TaNb2Ru (space group F-43m) by r²SCAN -> energy above hull 18 meV/atom, cohesive energy 7.04 eV/atom, states at Fermi level 0.59 per eV per atom, unenhanced Sommerfeld coefficient 5.56 mJ/(mol K²), density 11.7 g/cm³, formation energy with spin-orbit coupling -0.266 eV/atom
Sn2TiO6 (space group P4_2/mnm) by a learned potential, quasi-harmonic to first order, at constant pressure, without any electrons' part, on a structure that the potential relaxed and DFT didn't -> heat capacity at constant pressure at 300 K by a learned potential 165.6 J/(mol K)
hexagonal SnTi3 by PBEsol+DMFT -> electronic heat capacity coefficient γ 15.032 mJ/(mol K²)
Al2Cr3B2 (space group Cmmm) by r²SCAN -> energy above hull 11 meV/atom, cohesive energy 4.62 eV/atom, states at Fermi level 0.40 per eV per atom, unenhanced Sommerfeld coefficient 6.58 mJ/(mol K²), density 5.08 g/cm³
Pd (space group Fm-3m), +1.2% axial strain in the [110] direction by PBEsol+DMFT -> electronic heat capacity coefficient γ 6.740 mJ/(mol K²) [experiment: unstrained Pd (Fm-3m): Sommerfeld coefficient 9.45 mJ/(mol K²)]
Al4CuTi (space group P3m1) by PBEsol+DMFT -> electronic heat capacity coefficient γ 11.046 mJ/(mol K²)
La2Ir3ZnSn4 (space group P-4m2) by r²SCAN -> energy above hull 59 meV/atom, cohesive energy 5.00 eV/atom, states at Fermi level 0.57 per eV per atom, unenhanced Sommerfeld coefficient 13.5 mJ/(mol K²), density 10.38 g/cm³, formation energy with spin-orbit coupling -0.615 eV/atom
PrRhSi2 (space group Cmcm) by r²SCAN -> energy above hull 1 meV/atom, states at Fermi level 0.43 per eV per atom, unenhanced Sommerfeld coefficient 4.04 mJ/(mol K²), density 6.60 g/cm³